Simulation summary

When VAl in Cmcm is calculated with LDA, the DOS within ~0.2 eV of E$_{F}$ is 0.669 states/eV per atom and the mean Fermi speed is 2.867 10⁵ m/s. When HoGa3 in P63/mmc is calculated with r2SCAN, the interband contribution to ε$_{2}$ at 3 eV is 14 and the interband contribution to ε$_{2}$ at 5 eV is 7.0. When ZrNbSi in Pnma is calculated with r2SCAN, the bulk resistivity times mean free path along the axis where the product is largest is 27.5 ×10⁻¹⁶ Ω m². We ran HSE06, on the structure from r²SCAN, of the electrons alone, at long wavelengths on ZnCo$_{3}$Te$_{4}$ in P$\bar{4}$3m and found that its HSE06 refractive index is 2.799 and its HSE06 birefringence is 0.000. We ran r²SCAN shifted to the HSE06 gap on CaBiPuO$_{6}$ in P$\bar{3}$1c and found that its static refractive index n(0) is 2.34, its clamped-ion dielectric permittivity ε(∞) is 5.48, its index of refraction at 589 nm is 2.54, its zero-frequency electronic birefringence Δn(0) is 0.327, its optical birefringence at 589 nm is 0.453 and its photon energy hν at the 1 per micron onset of direct absorption is 2.71 eV. We ran r2SCAN on Pd3Ge in Immm and found that its principal component of the electric field gradient at the germanium site is -7.22 ×10²¹ V/m², its germanium electric field gradient (EFG) asymmetry parameter is 0.63, its Ge NQCC (absolute value) is 34.2 MHz and its highest Ge NQR frequency is 5.51 MHz. We ran SCAN on PbCO3 in Pmmn (remark: doubtful) and found that its directionally averaged hole effective mass (harmonic mean) is 2.652 m₀. When Y$_{3}$Ni$_{4}$Sn$_{2}$ in C2/m is calculated with r2SCAN, the real part ε$_{1}$ of the complex permittivity for 633 nm light is -3.4 and the imaginary dielectric function ε$_{2}$(633 nm) is 17. When MnCo$_{6}$Pt in Pmm2 is calculated with PBEsol (remark: doubtful), the DOS within ~0.4 eV of E$_{F}$ is 1.210 states/eV per atom, the spin polarisation near the Fermi level is -25.58 % and the largest atomic spin magnetic moment is 1.657 Bohr magnetons. We ran r2SCAN on a β-Si$_{3}$N$_{4}$(0001) slab (Si$_{3}$N$_{4}$ termination above Si$_{3}$N$_{4}$, from the bulk band edges) and found that its conduction band minimum below the vacuum level is 1.1 eV. Experiment gives Si3N4 (amorphous) a surface electron affinity of 2.1 eV. We ran HSE06 on Er$_{3}$GaS$_{6}$ in Cmc2$_{1}$ and found that its V/N is 22 Å3/atom. As measured, Er3GaS6 (Cmc21) has a volume of 21.75 Å³/atom (diffraction). We ran HSE06 + SOC on anti-Ruddlesden–Popper Ba4As2O in I4/mmm and found that its a-axis Seebeck coefficient α$_{a}$ (undoped, T = 600 K) is -240 μV K⁻¹, its a-axis Seebeck coefficient α$_{a}$ (undoped, T = 900 K) is -267 μV K⁻¹, its Seebeck coefficient along c at zero doping and T = 600 K is -582 μV K⁻¹ and its Seebeck coefficient along c at zero doping and T = 900 K is -440 μV K⁻¹. We ran r2SCAN on InNbF$_{6}$ in R$\bar{3}$m and found that its 2p orbital population per F atom (occupied states) is 5.5 and its fluorine 2p band centre (filled states only, valence band top at zero) is -4.17 eV. When Sr3In4Pb in Cmcm is calculated with r2SCAN, the real part ε$_{1}$ of the complex permittivity for 633 nm light is 3.8 and the imaginary dielectric function ε$_{2}$(633 nm) is 29. We ran r²SCAN+rVV10 with HSE06 band edges on R-3m B6P(01-12) on I-42d MgSiAs2(100) and found that its valence-band offset (B$_{6}$P minus MgSiAs$_{2}$) is -0.88 eV and its conduction-band offset (B$_{6}$P minus MgSiAs$_{2}$) is 0.57 eV. We ran PBEsol on Br substituting for O in IrO2 in Pa-3 (6.25% Br) and found that its DOS within ~0.4 eV of E$_{F}$ is 0.624 states/eV per atom. When CuF$_{2}$ in C2/m is calculated with HSE06, the largest absolute integrated magnetization in any Cu atomic sphere is 0.83 Bohr magnetons. In the lab, CuF2 (monoclinic distorted rutile, P21/c) shows an ordered moment of 0.75 μB (for Cu, neutron powder diffraction). When Y$_{3}$Sc$_{5}$S$_{8}$ in R$\bar{3}$m is calculated with r2SCAN, the V/N is 19 Å3/atom. When Mg$_{8}$RhIn$_{2}$ in Immm is calculated with r2SCAN, the G-modulus is 26.4 GPa, the Young's modulus (Y) is 67.1 GPa, the lateral contraction ratio ν is 0.27, the ρ is 3.77 g cm⁻³, the B is 48.9 GPa and the universal anisotropy index A^U is 1.2. When LaPtPdIn in P63mc is calculated with r2SCAN, the V/N is 22 Å3/atom. We ran r2SCAN on LaAgAuSi2 in I-4m2 and found that its ⟨q$_{Bader}$⟩(La) is 1.58 e, its ⟨q$_{Bader}$⟩(Ag) is -0.29 e, its ⟨q$_{Bader}$⟩(Au) is -0.93 e and its ⟨q$_{Bader}$⟩(Si) is -0.18 e. When holes in the valence band of BiAuOS in C2/m is calculated with r²SCAN + SOC (remark: The undoped crystal's own electrons and holes change the coefficient by 10 μV/K or more up to 10²⁰ per cm³ at 300 K, up to 10²⁰ at 600 K and up to 10²⁰ at 900 K, and the second set's often at heavier doping and lower temperature too. Those values hang on the overlap, and on giving electrons and holes the same relaxation time. r2SCAN can close a real gap. HSE06 gives these bands a gap of 0.03 eV), the Seebeck coefficient (1e+18 cm⁻³ doping, 600 K) is 51 μV K⁻¹, the Seebeck coefficient (1e+19 cm⁻³ doping, 600 K) is 55 μV K⁻¹, the Seebeck coefficient (1e+20 cm⁻³ doping, 600 K) is 74 μV K⁻¹ and the Seebeck coefficient (1e+21 cm⁻³ doping, 600 K) is 47 μV K⁻¹. When Pd$_{2}$NiSiGe$_{2}$ in P$\bar{4}$m2 is calculated with MACE-MPA-0 (machine-learned potential), the C44 is 48.65 GPa and the ν$_{H}$ is 0.392. When Sc$_{3}$NiRh in P2$_{1}$/m is calculated with r2SCAN (remark: metallic, and in good metals electrons carry most of the heat), the Pugh's ductility index (B/G) is 5.42, the v$_{l}$ is 4.71 km/s, the transverse wave speed c$_{T}$ is 1.81 km/s, the average sound velocity is 2.05 km/s, the θ$_{D}$ is 231 K and the κ$_{L}$,min is 0.66 W/(m·K). We ran r²SCAN with HSE06 band edges on a missing O atom in Ca$_{6}$SnO$_{8}$ in Fm$\bar{3}$m (24e Wyckoff site, (x, y, z) = (0.22, 0, 0)) (remark: further charges may be stable) and found that its no-phonon line energy for hole trapping by the defect in charge state +1 is 2.46 eV and its mean phonon energy ħω for hole capture at q = +1 is 47 meV. We ran r2SCAN on Sr3Mg3Al8 in Immm and found that its bare conduction-electron plasma energy E$_{p}$ is 3.42 eV, its unscreened plasma energy (minimum over polarisation directions) is 2.49 eV, its position of the lowest plasmon resonance is 12.27 eV, its LSPR quality factor −ε′/ε″ (λ = 633 nm) is 0.03, its α$_{s}$ (opaque sample) is 38 % and its luminous transmittance of a 10 nm thick film is 15 %. We ran r2SCAN on MnNiSi2 in P21 and found that its elastic stiffness constant C$_{46}$ is -6.6 GPa. We ran SevenNet-0 (machine-learned potential) on Ti$_{3}$TaCu$_{3}$ in R3m and found that its C44 is 22.99 GPa, its ν$_{H}$ is 0.450, its aggregate compressional wave velocity V$_{P}$ is 4.219 km/s, its transverse wave speed c$_{T}$ in a polycrystalline solid is 1.270 km/s and its Debye temperature (elastic) is 173.0 K. When SnO$_{2}$–In$_{2}$O$_{3}$–Ga$_{2}$O$_{3}$–SiO$_{2}$ glass (39.7 mol% SnO$_{2}$, 19.2 mol% In$_{2}$O$_{3}$, 17.8 mol% Ga$_{2}$O$_{3}$, 23.3 mol% SiO$_{2}$) is calculated with r²SCAN+rVV10 (remark: a learned potential made the glass), the harmonic vibrational heat capacity per unit mass at 500 K is 0.508 J g⁻¹ K⁻¹ and the harmonic vibrational heat capacity per unit mass at 600 K is 0.528 J g⁻¹ K⁻¹. When ScHf$_{2}$N$_{3}$ in P6$_{3}$/mmc is calculated with r2SCAN, the formation energy from the elements is -1.9 eV/atom. We ran HSE06 + SOC on free carriers (electrons) in ZrGeF$_{6}$ in P2/c and found that its maximum S²σ/τ at 300 K is 7.7 ×10¹⁰ W/(m K² s), its maximum S²σ/τ at 600 K is 8.8 ×10¹⁰ W/(m K² s) and its maximum S²σ/τ at 900 K is 8.3 ×10¹⁰ W/(m K² s). We ran r²SCAN+rVV10 shifted to the HSE06 gap on CsAu$_{2}$AsSe$_{4}$ in I222 and found that its n$_{a}$(589 nm) is 3.21, its refractive index along the b axis at 589 nm is 3.42 and its index of refraction along c at a wavelength of 589 nm is 2.95.